Computed values

At the DFT-r2SCAN level, Cu<sub>4</sub>As (space group I4/m) shows a Fermi-level DOS projected onto Cu 3d orbitals (per eV per Cu atom) of 0.10, a Fermi-level DOS projected onto As 4s orbitals (per eV per As atom) of 0.073 and a Fermi-level DOS projected onto As 4p orbitals (per eV per As atom) of 0.45.
At the r2SCAN+rVV10 with HSE06 band edges level, cubic BaO(100)/rhombohedral Al<sub>4</sub>C<sub>3</sub>(0001) shows a band offset VBM(BaO) − VBM(Al<sub>4</sub>C<sub>3</sub>) of -1.64 eV and a band offset CBM(BaO) − CBM(Al<sub>4</sub>C<sub>3</sub>) of -0.561 eV.
At the DFT-r2SCAN level, Hg<sub>3</sub>V<sub>2</sub>O<sub>6</sub>(011) (space group P-1) shows a surface IP of 7.1 eV.
According to TM, Mg<sub>3</sub>IrZn<sub>8</sub> (space group Cm) has an electronic DOS in a window of about ±0.4 eV centered on the Fermi energy of 0.223 states/eV per atom.
At the r2SCAN+rVV10 level, RbLiPbCl6 (space group P312) shows a number of electrons in occupied 4p states per Rb atom of 6.0, a mean energy of the filled rubidium 4p states measured from the valence band edge of -8.13 eV, a number of electrons in occupied 6s states per Pb atom of 1.3, a mean energy of the filled lead 6s states measured from the valence band edge of -7.39 eV, a number of electrons in occupied 6p states per Pb atom of 1.6 and a number of electrons in occupied 3p states per Cl atom of 5.5.
At the DFT-r2SCAN level, Ti<sub>12</sub>ZnAl<sub>3</sub> (space group P4/mmm) shows a worst-axis ρ<sub>0λ</sub> of 19.4 ×10⁻¹⁶ Ω m².
At the r2SCAN+rVV10 level, FeO(OH) (space group R3m) shows a site magnetic moment (max.) of 3.83 μ_B, a saturation magnetisation μ_0M_s of 0.00 T and a ferromagnetic stabilization energy relative to the lowest competing magnetic order of -86 meV per magnetic atom. As measured, FeO(OH) (Pnma) has an ordered moment of 3.8 μB (powder, for Fe, quoted from Bocquet and Kennedy). As measured, FeO(OH) (goethite, Pnma) has a saturation magnetisation of 0.0025 T (weak parasitic ferromagnetism, approximate).
According to r2SCAN+rVV10, NbTe3 (space group P21/m) has a total DOS at the Fermi energy calculated with SOC of 0.35 per eV per atom.